{"formula": "RuCu3Al4", "sg": "Cmmm, No. 65", "xc": "GGA-PBEsol", "volume [Å³/atom]": 13}
{"formula": "Y2PtSn", "sg": "P2_1/m, No. 11", "xc": "r²SCAN", "volume [Å³/atom]": 25}
{"formula": "PtSnSe", "sg": "Pca2_1, No. 29", "xc": "r²SCAN", "volume [Å³/atom]": 21}
{"formula": "FeNb2S6", "sg": "Cm, No. 8", "case": "under uniaxial strain of -0.8% in the [010] direction", "xc": "r²SCAN+rVV10", "volume [Å³/atom]": 18}
{"formula": "TiS3", "sg": "P21/m", "measured": "volume 18.12 Å³/atom (293 K, diffraction)", "xc": "PBE0", "volume [Å³/atom]": 20}
{"formula": "barium copper sulfur fluoride", "sg": "P4/nmm, No. 129", "xc": "rev-vdW-DF2", "volume [Å³/atom]": 19}
{"formula": "Cs2TiSe3", "sg": "Cmcm", "xc": "r²SCAN+rVV10", "volume [Å³/atom]": 34}
{"formula": "Ca2Pd4Ga3Si", "sg": "P-4m2", "xc": "r²SCAN", "volume [Å³/atom]": 18}
{"formula": "SrV4O9", "sg": "P4/n, No. 85", "measured": "volume 13.19 Å³/atom (diffraction)", "xc": "r²SCAN+U", "volume [Å³/atom]": 13}
{"formula": "SnSi5C6", "sg": "R3, No. 146", "case": "under uniaxial strain of -2% in the [0001] direction", "xc": "PET-OMAD-S (machine-learned potential)", "volume [Å³/atom]": 11}
{"formula": "Sr2Ir2GaGe", "sg": "P4mm", "xc": "r²SCAN", "volume [Å³/atom]": 23}
{"formula": "MoW3", "sg": "Immm, No. 71", "xc": "SevenNet-l3i5 (machine-learned potential)", "volume [Å³/atom]": 16}